Computed values

DFT-PBE predicts that MgPd3 [I4/mmm] has a D(E) averaged from about 0.2 eV below to about 0.2 eV above E_F of 0.694 states/eV per atom and a Fermi velocity averaged over the Fermi surface of 2.771 10⁵ m/s. r²SCAN+rVV10 gives lithium tetraborate [P-1] a cell volume per atom of 10.0 Å³/atom. Measurements on Li2B4O7 (I41cd) find a volume of 8.89 Å³/atom (diffraction). DFT-PBE gives FeBe [P4/mmm] a cell volume per atom of 9.2 Å³/atom. DFT-HSE06 gives Li6NHBr2 [Fm-3m] a calculated smallest valence-to-conduction band separation at the same k-point of 3.84 eV. r²SCAN+rVV10 gives Ti3Te4 [P63/m] a cell volume per atom of 26.5 Å³/atom. DFT-PBE gives RbCuS [Pnma] a cell volume per atom of 34.2 Å³/atom. r²SCAN+rVV10 gives RbCuTe [Cmcm] a magnetization M of 0.00 μB/atom. DFT-HSE06 gives Cs2PdI6 [I4/mmm] a calculated band-gap energy of 0.98 eV.